When electrons in the conduction band of scandium oxide (ScO2) [C2/m] is calculated with HSE06 with spin–orbit coupling, the highest power factor over relaxation time (300 K) is 19 ×10¹⁰ W/(m K² s), the highest power factor over relaxation time (600 K) is 39 ×10¹⁰ W/(m K² s) and the highest power factor over relaxation time (900 K) is 55 ×10¹⁰ W/(m K² s).
We ran r²SCAN+rVV10 on rhombohedral NaErS2(10-14)/orthorhombic AgCuS(010) and found that its work of separation is 0.49 J/m², its shortest distance across is 2.80 Å and its interface dipole is 0.27 eV.
We ran r2SCAN meta-GGA on intermetallic NiPtBi2 [P-3m1] (remark: metallic, and in good metals electrons carry most of the heat) and found that its bulk over shear modulus is 3.01, its longitudinal sound speed is 3.45 km/s, its transverse sound speed is 1.66 km/s, its mean sound speed is 1.86 km/s, its Debye temperature is 200 K and its minimum lattice thermal conductivity is 0.49 W/(m K).
We ran r²SCAN+rVV10 on lanthanum gadolinium selenide (La4GdSe5) [R-3m] and found that its electrons per atom (filled shells, Se 4p) is 4.4 and its band centre from the Fermi level (filled shells, Se 4p) is -4.55 eV.
When intermetallic MgPt6Cu [Fm-3m] is calculated with r2SCAN meta-GGA, the nearest neighbours (Mg–Pt) is 2.76 Å and the nearest neighbours (Pt–Cu) is 2.76 Å.
We ran r2SCAN meta-GGA on intermetallic CaIrCu [Imma] and found that its unscreened plasma energy of free electrons is 4.18 eV, its least unscreened plasma energy over polarisations is 3.01 eV, its plasmonic quality −ε1/ε2 at 633 nm is 0.19, its sunlight absorbed by an opaque piece is 40 %, its daylight through a 10 nm film is 25 % and its mean interband ε2 from 800 to 2500 nm is 32.
We ran r2SCAN meta-GGA on intermetallic Mg2Au4Zn [C2/m] and found that its field gradient Vzz (Mg) is 1.13 ×10²¹ V/m², its field gradient's asymmetry (Mg) is 0.21, its quadrupole coupling size (Mg) is 5.41 MHz, its highest NQR line (Mg) is 1.61 MHz, its field gradient Vzz (Zn) is -1.83 ×10²¹ V/m² and its field gradient's asymmetry (Zn) is 0.96.
When cesium protactinium oxide (CsPaO3) [Pm-3m] is calculated with r2SCAN meta-GGA, the nearest neighbours (Pa–O) is 2.21 Å and the nearest neighbours (Cs–O) is 3.13 Å.
In the lab, NbAs (tetragonal, I41md) shows a bulk modulus of 180 GPa (high-pressure XRD). We ran r2SCAN meta-GGA on niobium arsenide (NbAs) [Pnma] and found that its bulk modulus is 145 GPa.
When intermetallic La3Rh2Al9 [Immm] is calculated with r2SCAN meta-GGA, the shear modulus is 58.6 GPa, the Young's modulus is 144 GPa, the Poisson ratio is 0.23, the density is 5.13 g/cm³, the hydrostatic bulk modulus is 86.0 GPa and the universal anisotropy index is 0.43.
When CuRb5O2Te [P4/mmm] is calculated with r²SCAN+rVV10, the hole mass (in the ab plane) is 2.8 m_e and the hole mass (along c) is 26 m_e.
We ran r2SCAN meta-GGA on titanium niobium germanide (TiNb2Ge6) [C222] and found that its unscreened plasma energy of free electrons is 3.67 eV, its least unscreened plasma energy over polarisations is 3.50 eV, its lowest plasmon is 19.13 eV, its sunlight absorbed by an opaque piece is 44 %, its daylight through a 10 nm film is 13 % and its width of hyperbolic range is 0.00 eV.